We ran PBEsol+DMFT on SrRuO3 (P63mc) (at 20 GPa) and found that its electronic heat capacity coefficient γ is 18.985 mJ/(mol K²). Experimentally, SrRuO3 (Pnma) at ambient pressure has a Sommerfeld coefficient of 33 mJ/(mol K²). We ran r2SCAN meta-GGA on WMnB (No. 62) and found that its energy above hull is 4 meV/atom, its cohesive energy is 6.15 eV/atom, its states at Fermi level is 0.30 per eV per atom, its unenhanced Sommerfeld coefficient is 2.13 mJ/(mol K²), its density is 12.99 g/cm³ and its formation energy with spin-orbit coupling is -0.343 eV/atom. When CoU₂O₆ (No. 150) is calculated with r2SCAN+U, the isochoric heat capacity (50 K) is 31.5 J/(mol K), the isochoric heat capacity (100 K) is 83.7 J/(mol K), the isochoric heat capacity (200 K) is 154.8 J/(mol K), the isochoric heat capacity (298 K) is 185.4 J/(mol K), the isochoric heat capacity (600 K) is 213.3 J/(mol K) and the isochoric heat capacity (1000 K) is 220.5 J/(mol K). We ran r2SCAN+rVV10 on GeSbSe (No. 52) and found that its isochoric heat capacity (50 K) is 30.3 J/(mol K), its isochoric heat capacity (100 K) is 51.6 J/(mol K), its isochoric heat capacity (200 K) is 66.9 J/(mol K), its isochoric heat capacity (298 K) is 71.1 J/(mol K), its isochoric heat capacity (600 K) is 73.8 J/(mol K) and its isochoric heat capacity (1000 K) is 74.4 J/(mol K). When Mg₁₄GaSb (No. 38) is calculated with r2SCAN meta-GGA, the energy above hull is 81 meV/atom, the cohesive energy is 1.86 eV/atom, the states at Fermi level is 0.33 per eV per atom, the unenhanced Sommerfeld coefficient is 12.5 mJ/(mol K²), the density is 2.48 g/cm³ and the formation energy with spin-orbit coupling is -0.031 eV/atom. When Mn₂Pd₃Au₆ (No. 12) is calculated with r2SCAN meta-GGA, the energy above hull is 12 meV/atom, the cohesive energy is 3.85 eV/atom, the states at Fermi level is 0.33 per eV per atom, the unenhanced Sommerfeld coefficient is 8.5 mJ/(mol K²), the density is 14.9 g/cm³ and the formation energy with spin-orbit coupling is -0.290 eV/atom. When OsB (P-6m2) is calculated with PET-OMAD-S (machine-learned potential), the entropy at 298.15 K is 36.74 J/(mol K). When VCoGe (No. 62) is calculated with r2SCAN meta-GGA, the energy above hull is 97 meV/atom, the cohesive energy is 4.70 eV/atom, the states at Fermi level is 0.25 per eV per atom, the unenhanced Sommerfeld coefficient is 1.77 mJ/(mol K²) and the density is 7.79 g/cm³. When Sr₂Pt₄CuGe₃ (No. 115) is calculated with r2SCAN meta-GGA, the energy above hull is 9 meV/atom, the cohesive energy is 4.97 eV/atom, the states at Fermi level is 0.48 per eV per atom, the unenhanced Sommerfeld coefficient is 11.2 mJ/(mol K²), the density is 10.61 g/cm³ and the formation energy with spin-orbit coupling is -0.757 eV/atom. When La₄ON₃ (No. 221) is calculated with r2SCAN meta-GGA, the energy above hull is 13 meV/atom, the cohesive energy is 6.08 eV/atom, the states at Fermi level is 0.20 per eV per atom, the unenhanced Sommerfeld coefficient is 3.76 mJ/(mol K²) and the density is 7.00 g/cm³. We ran r2SCAN meta-GGA on Cu₃Sn alloyed with Ni at 6 of 30 Cu positions and In at 4 of 10 Sn positions and found that its volume change on forming from the elements is -10.7 %, its heat of formation is -0.0382 eV/atom and its energy above competing phases is 0.056 eV/atom. When Si₀.₈₃Ca₀.₁₇O₁.₇N₀.₀₉ glass is calculated with r2SCAN+rVV10 (remark: a learned potential made the glass), the vibrational entropy at 300 K is 1.79 k_B per atom and the zero-point energy is 99.2 meV/atom. When gadolinium bromotungstate (GdWO4Br) (No. 2) is calculated with r2SCAN meta-GGA, the vibrational entropy (50 K) is 28.0 J/(mol K), the vibrational entropy (100 K) is 72.1 J/(mol K), the vibrational entropy (200 K) is 143.5 J/(mol K), the vibrational entropy (298 K) is 196.0 J/(mol K), the vibrational entropy (600 K) is 301.7 J/(mol K) and the vibrational entropy (1000 K) is 386.4 J/(mol K). We ran PBEsol+DMFT on Co₄Ni₅ (No. 139) and found that its electronic heat capacity coefficient γ is 184.68 mJ/(mol K²). We ran r2SCAN meta-GGA on Mg14GaBi (Amm2) and found that its energy above hull is 67 meV/atom, its cohesive energy is 1.83 eV/atom, its states at Fermi level is 0.34 per eV per atom, its unenhanced Sommerfeld coefficient is 12.8 mJ/(mol K²), its density is 2.84 g/cm³ and its formation energy with spin-orbit coupling is -0.009 eV/atom. We ran PBEsol+DMFT on Ti2VWN2 (P4mm) and found that its electronic heat capacity coefficient γ is 14.166 mJ/(mol K²). We ran PBEsol+DMFT on Ni₃In (No. 221) (+1% uniaxial strain parallel to [110]) and found that its electronic heat capacity coefficient γ is 26.784 mJ/(mol K²). In experiments on Ni3In (P63/mmc), the Sommerfeld coefficient is 51.6 mJ/(mol K²) (with the phonons' share taken from Ni₃Sn, at a low temperature, from the heat capacity, on a sintered polycrystal). We ran r2SCAN meta-GGA on TaFeGe (No. 62) and found that its vibrational entropy (50 K) is 8.1 J/(mol K), its vibrational entropy (100 K) is 29.1 J/(mol K), its vibrational entropy (200 K) is 66.9 J/(mol K), its vibrational entropy (298 K) is 93.6 J/(mol K), its vibrational entropy (600 K) is 144.0 J/(mol K) and its vibrational entropy (1000 K) is 181.5 J/(mol K). We ran r2SCAN meta-GGA on Co₆ZnP₄ (No. 187) and found that its energy above hull is 25 meV/atom, its cohesive energy is 4.35 eV/atom, its states at Fermi level is 0.34 per eV per atom, its unenhanced Sommerfeld coefficient is 8.7 mJ/(mol K²) and its density is 7.41 g/cm³. We ran r2SCAN meta-GGA on GdAg2 (I4/mmm) and found that its energy above hull is 0.0 meV/atom, its cohesive energy is 3.50 eV/atom, its states at Fermi level is 0.36 per eV per atom, its unenhanced Sommerfeld coefficient is 2.58 mJ/(mol K²) and its density is 9.49 g/cm³. When Na₂NiS₂ (No. 72) is calculated with PBEsol+DMFT (remark: not the ground state), the electronic heat capacity coefficient γ is 16.075 mJ/(mol K²). When InAl₂N₃ (No. 36) is calculated with r2SCAN, harmonic, the ratio of the lowest phonon gap's upper edge to its lower (1 if there is no gap) by r2SCAN is 1.23, the zero-point energy by r2SCAN is 86.2 meV per atom and the vibrational entropy at 298 K by r2SCAN is 83.4 J/(mol K). When CaRhCoP2 (I-4m2) (+1.5% shear strain between [110] and [001]) is calculated with PBEsol+DMFT, the electronic heat capacity coefficient γ is 11.365 mJ/(mol K²). When ScRhAgAu (No. 47) is calculated with r2SCAN meta-GGA, the energy above hull is 37 meV/atom, the cohesive energy is 4.53 eV/atom, the states at Fermi level is 0.13 per eV per atom, the unenhanced Sommerfeld coefficient is 1.24 mJ/(mol K²), the density is 11.36 g/cm³ and the formation energy with spin-orbit coupling is -0.604 eV/atom.